Benchmark for rock-salt BaSe (Fm-3m)

Formation energy. Calculations give -2.327 eV/atom with PBE0, -2.072 eV/atom with PBEsol, -2.096 eV/atom with LDA, -2.082 eV/atom with PBE, -2.22 eV/atom with MS2, -2.097 eV/atom with revPBE+D3, -2.295 eV/atom with HSE06, -2.351 eV/atom with SCAN, -2.107 eV/atom with PBE+D3, -2.092 eV/atom with PW91, -2.396 eV/atom with B3LYP, -2.298 eV/atom with r²SCAN-L, -2.112 eV/atom with rVV10 and -2.389 eV/atom with r2SCAN. In the lab it is -89 kcal/mol, or -1.93 eV/atom (formation enthalpy, 298.15 K), -364 kJ/mol, or -1.89 eV/atom (formation enthalpy, cubic) and -378.7 kJ/mol, or -1.962 eV/atom (formation enthalpy, powder, 298.15 K, aqueous solution calorimetry).

Entropy at 300 K. Calculations give 89.44 J/(K mol BaSe) with LDA, 91.24 J/(K mol BaSe) with PBEsol, 93.54 J/(K mol BaSe) with PBE, 91.16 J/(K mol BaSe) with r2SCAN and 93.38 J/(K mol BaSe) with PET-OMAD-S (machine-learned potential). In the lab it is 89.6 J/(mol K) (standard entropy, 298 K), 90.8 J/(mol K) (standard entropy, B1, 298.15 K) and 91 J/(mol K) (standard entropy, cubic).

Electronic dielectric constant. Calculations give 5.23 with PBE, 4.4 with r²SCAN0, 4.79 with r²SCAN+D3, 5.493 with PBEsol, 5.33 with PBE+D3, 4.752 with r2SCAN, 5.01 with RPBE, 4.59 with r²SCANh, 4.62 with PBE0, 4.8 with r²SCAN+rVV10 and r²SCAN, 5.649 with LDA, 5.348 with AM05, 4.67 with HSE06 and 5.24 with revPBE+D3. Experiment gives 4.97 (rock-salt) and 4.9 (rock-salt).

Band gap. Calculations give 1.72 eV with LDA, 3.99 eV with mTASK, on the r²SCAN+rVV10 structure, 3.73 eV with r²SCAN0, 3.09 eV with GW (G₀W₀@PBE), 2.81 eV with HSE06, 3.34 eV with DD-r²SCANH with spin-orbit coupling, on the r²SCAN+rVV10 structure, 3.51 eV with PBE0, 2.13 eV with PBEsol+D3(BJ), 3.45 eV with an optimally tuned hybrid with spin-orbit coupling, 2.86 eV with mBJ, 1.82 eV with PBEsol, 3.71 eV with r²SCAN0, on the r²SCAN+rVV10 structure, 3.29 eV with DD-RSH-CAM with spin-orbit coupling, on the r²SCAN+rVV10 structure and 2.12 eV with r²SCAN+rVV10's gap plus its shift to 300 K, by r²SCAN's harmonic phonons, and in part a learned potential's expansion of a structure that it relaxed and DFT didn't, on the r²SCAN+rVV10 structure. Measurements give 3.58 eV, 3.6 eV and 3.7 eV.

TO phonon. Calculations give 110 cm⁻¹ with r²SCAN+D3, 107 cm⁻¹ with PBEsol, 99.2 cm⁻¹ with PBE, 108 cm⁻¹ with rVV10, 105 cm⁻¹ with HSE06, 107 cm⁻¹ with r2SCAN, 110 cm⁻¹ with HSEsol, 92 cm⁻¹ with BLYP, 105 cm⁻¹ with PBE0, 109 cm⁻¹ with r²SCAN0, 98 cm⁻¹ with B3LYP, 105 cm⁻¹ with MS2, 117 cm⁻¹ with HSE06+D3 and 111 cm⁻¹ with LDA. In the lab it is 100 cm⁻¹.

Direct gap. Calculations give 2.86 eV with HSE06 with spin-orbit coupling, on the r²SCAN+rVV10 structure, 3.78 eV with PBE0, 3.80 eV with GW (G₀W₀@r²SCAN), 2.03 eV with PBEsol, 2.59 eV with r2SCAN, 3.12 eV with GW (G₀W₀@LDA), 1.90 eV with LDA, 3.30 eV with GW (G₀W₀@PBEsol), 4.46 eV with QSGW, on the r²SCAN+rVV10 structure, 2.38 eV with BEEF-vdW, 2.56 eV with r²SCAN+D3, 3.31 eV with GW (G₀W₀@PBE), 3.77 eV with G₀W₀@r²SCAN, on the r²SCAN+rVV10 structure and 3.04 eV with HSE06. In the lab it is 3.66 eV (smallest direct gap, NaCl structure, 2 K, at X).